Calculated properties

Measurements on YTaO4 (M' monoclinic, P2/c) find a formation enthalpy of -2067 kJ/mol (powder, 298 K, oxide melt solution calorimetry with literature oxide enthalpies). Measurements on YTaO4 (phase not stated) find a density of 7.5 g/cm³ (Nb-activated phosphor). With DFT-r2SCAN, we obtain for yttrium tantalate (Cmc2_1, no. 36) an energy above hull of 89 meV/atom, a cohesive energy of 7.38 eV/atom, a density of 7.05 g/cm³ and a formation energy with spin-orbit coupling of -3.472 eV/atom. Calculations on a neutral Ti vacancy (site 2 of 2) in Ti4SnTe8 (R-3m) (26-atom cell) with PBEsol+DMFT yield a largest lasting moment of a d shell in the paramagnet of 0.413 μB and a largest instantaneous moment of a d shell of 1.656 μB. With DFT-r2SCAN, we obtain for Sr4Pd4O11 (P1, no. 1) an elastic constant (C11) of 170 GPa, an elastic constant (C12) of 114 GPa, an elastic constant (C13) of 84.9 GPa, an elastic constant (C22) of 183 GPa, an elastic constant (C23) of 113 GPa and an elastic constant (C33) of 261 GPa. With PET-OMat-S (machine-learned potential), we obtain for Hf2Zr3Ga (P4/mmm) a lowest optical phonon at the zone centre (negative if imaginary) of 55.00 cm⁻¹. With r2SCAN+rVV10, we obtain for Fdd2 PtF4(010) on Fd-3m Si(110), fit 4 a work of separation of 4.68 J/m², a shortest distance across of 1.58 Å and an interface dipole of 5.26 eV. As measured, CrGeTe3 (R-3) has a volume of 27.36 Å³/atom (270 K, diffraction). Calculations on chromium germanium telluride (R-3, no. 148) with r2SCAN+rVV10 yield a volume of 28.3 Å³/atom. Calculations on K2GeAs2 (Ibam) with r2SCAN+rVV10 yield a vibrational free energy (50 K) of 24 meV/atom, a vibrational free energy (100 K) of 18 meV/atom, a vibrational free energy (200 K) of -7 meV/atom, a vibrational free energy (298 K) of -43 meV/atom, a vibrational free energy (600 K) of -198 meV/atom and a vibrational free energy (1000 K) of -464 meV/atom. Calculations on FrK2CrO4 (I-42m, no. 121) with r2SCAN+SOC yield an orbital moments (spins along c, Cr) of -0.002 μB and an orbital moments (spins along a, Cr) of -0.021 μB. With DFT-r2SCAN, we obtain for Sr2NiCu3Sn4 (P-4m2, no. 115) an interband ε2 (0.5 eV) of 59, an interband ε2 (0.75 eV) of 39, an interband ε2 (1 eV) of 23, an interband ε2 (1.25 eV) of 30, an interband ε2 (1.5 eV) of 16 and an interband ε2 (2 eV) of 8.9. Calculations on Ga2GeS (I-42d, no. 122) with DFT-r2SCAN yield a formation energy of -0.38 eV/atom. Calculations on ordered Cs1.5K0.5TeO4 (P-3m1, no. 164) with DFT-r2SCAN yield an elastic constant (C11) of 38.8 GPa, an elastic constant (C12) of 14.6 GPa, an elastic constant (C13) of 10.7 GPa, an elastic constant (C33) of 59.2 GPa, an elastic constant (C44) of 9.4 GPa and an elastic constant (C14) of -0.9 GPa. With r2SCAN+SOC, we obtain for free carriers (electrons) in cubic antiperovskite Ca3GeO (remark: The undoped crystal's own electrons and holes change the coefficient by 10 μV/K or more up to 10¹⁹ per cm³ at 600 K and up to 10¹⁹ at 900 K, and the second set's often at heavier doping and lower temperature too. Those values, of which some even have their sign reversed, hang on the gap, and on giving electrons and holes the same relaxation time. r2SCAN usually makes a gap too narrow. HSE06 gives these bands a gap of 0.44 eV) a Seebeck coefficient at 600 K (doping 1e+18 per cm³) of -68 μV/K, a Seebeck coefficient at 600 K (doping 1e+19 per cm³) of -223 μV/K and a Seebeck coefficient at 600 K (doping 1e+20 per cm³) of -106 μV/K. Calculations on CuCdAlS3 (Cm) with r2SCAN shifted to the HSE06 gap yield a theoretical onset above band gap of 0.32 eV, an onset of direct absorption at 10 per μm of 3.45 eV, a direct absorption at 589 nm of 0.82 per μm and an efficiency of an ideal solar cell 0.5 μm thick by direct absorption of 17.7 %. With DFT-r2SCAN, we obtain for Zr4MnFe3 (P4/mmm, no. 123) a density of 7.12 g/cm³. With r2SCAN+rVV10, we obtain for Th3P4-type Th3Sb4(110) with a ZrSi2-type HfGe2(021) overlayer (remark: this method failed a lab check: work of separation) a work of separation of 1.54 J/m². Calculations on Hf2Pt9Ga (P4/mmm, no. 123) with DFT-r2SCAN yield a states at the Fermi level per eV per atom of its element (Hf 5d) of 0.070, a states at the Fermi level per eV per atom of its element (Pt 5d) of 0.40, a states at the Fermi level per eV per atom of its element (Ga 4s) of 0.009 and a states at the Fermi level per eV per atom of its element (Ga 4p) of 0.071.